r2SCAN+U run on Ba3Cr2NpO9 (#164) finished: enthalpy of formation = -2.95 eV atom⁻¹
r2SCAN run on CsKZnSn (P21/m), neutral Sn vacancy, 32-atom cell finished: net spin magnetic moment per cell = 0.000 Bohr magnetons, maximum atom-resolved spin moment = 0.021 Bohr magnetons
HSE06 run on MgGaO(BO3) (#62) finished: computed Eg^dir = 5.37 eV
r2SCAN+D3(BJ) run on AlPSSe3 (#1) finished: static dielectric constant κ = 8.0
r2SCAN+rVV10 run on C7H8O2S (P-1) finished: volume = 9.3 Å3/atom; vs lab value: volume 10.32 Å³/atom (293 K, diffraction)
HSE06 run on Cd(H2PO3)2·H2O (#2) finished: computed energy band gap = 6.98 eV
r2SCAN run on Zr2CuZn2Al (#12) finished: max. atomic moment = 0.65 Bohr magnetons, μ_0M_s = 0.25 T, spin polarization ratio at the Fermi energy (absolute value) = 3 %, energy by which FM order is favored over the best competing order = 33 meV per magnetic atom
PBEsol run on CaPtH2 (R-3m) (remark: doubtful) finished: static dielectric constant κ = 21.1
HSE06 run on InGa4BAs6 (P3m1) finished: computed direct gap Eg,dir = 0.178 eV
r2SCAN with HSE06 band edges run on La3YO6 (#148), vacant O site (Vac_O), 18f site, fractional coordinates 0.03, 0.21, 0.41 (remark: further charges may be stable) finished: photoluminescence linewidth at 300 K for recombination of a valence-band hole with the defect in charge state +1 = 0.52 eV
r2SCAN+U and HSE06 run on Mn4Nb2O9 (#165) finished: static dielectric constant κ = 17.9; vs lab value: static permittivity 16 (at microwave frequency)
r2SCAN+rVV10 run on GaAs(111)B/InP(111)A interface, lattice match 3 (remark: not checked against measurements) finished: valence band discontinuity ΔEv (positive if higher in GaAs) = 0.36 eV, conduction band discontinuity ΔEc (positive if higher in GaAs) = 0.23 eV; vs lab value: the interface of InP with GaAs: conduction band offset 0.43 eV (in size)
rVV10 run on C12Cl8N4S2 (#12) finished: volume = 16.4 Å3/atom
r2SCAN run on WMoS4 (#38) (remark: signs depend on the cell's orientation) finished: frequency-doubling coefficient d31 = 14.5 pm/V, frequency-doubling coefficient d33 = -9.37 pm/V, frequency-doubling coefficient d32 = -1.84 pm/V
r2SCAN run on orthorhombic perovskite LaInO3, (001)-plane biaxial strain: -1.2% finished: computed direct gap Eg,dir = 3.575 eV
HSE06 run on Rb2NaCdCl5 (#36) finished: computed Eg^dir = 4.92 eV, computed band gap in the presence of spin-orbit coupling = 4.91 eV
r2SCAN run on BaAgAuZn2 (#44) finished: Ba-5d N(EF) per eV per Ba atom = 0.75, Ag-4d N(EF) per eV per Ag atom = 0.030, Au-5d N(EF) per eV per Au atom = 0.047, Zn-3d N(EF) per eV per Zn atom = 0.005
vdW-DF run on wolframite InTaO4, Ge incorporated on the In sublattice (Ge_In), 1-in-4 replacement (remark: doubtful: it includes the strain energy of another functional's geometry) finished: substitutional energy = 2.05 eV
HSE06 run on Sr2BiHfO6 (#14) finished: computed energy band gap = 0.00 eV
r2SCAN and r2SCAN+rVV10 run on Ba2SeS6 (P-1) finished: high-frequency dielectric constant ε∞ = 5.59, ionic dielectric constant = 6.00, refractive index n = 2.36, optical birefringence = 0.461, optical reflectivity at photon energies below Eg = 0.164, αe = 35.8 Å³ per formula unit
r2SCAN run on CaAg2Sn2 (#12) finished: DOS(EF) (with SOC) = 0.34 per eV per atom
HSE06 run on NaAgPuS3 (#11) finished: computed energy band gap = 1.14 eV
r2SCAN+rVV10 run on La2ONAt (#12) finished: ΔE(VB1–VB2) = 0.13 eV
r2SCAN run on Sr2La2O5 (#64) finished: ν of the strongest IR band = 152 1/cm, intensity of the strongest IR band = 1720 km/mol, infrared intensity sum = 7240 km/mol, highest LO frequency of the IR-active modes = 553 1/cm